Calculated properties

- AuPb2 [Pa-3]: r2SCAN volume per atom 28.4 Å^3/atom [experiment: AuPb2 (I4/mcm): volume 25.13 Å³/atom (diffraction)]
- monoclinic TlSe$_{3}$Cl [P2/c, no. 13]: r²SCAN+rVV10 calculated density 5.50 g/cm3, signed distance to the hull of all other phases (positive above) 49 meV per atom, atomisation energy per atom 2.79 eV atom⁻¹